Computed values

With r2SCAN, we obtain for antifluorite K₂O in Fm3̄m, #225 a cell volume per atom of 21.5 A^3/atom. Experiment gives it a volume of 22.22 Å³/atom (diffraction).
With HSE06, we obtain for tetragonal Li₂RaGeSe₄(100) surface in I4̄2m, #121 (film 3.5 angstroms in thickness) a mean nearest-neighbour (NN) spacing of 2.530 Å, a slab thickness between the outermost nuclei of 2.471 Å and a min. internuclear distance of 2.389 Å.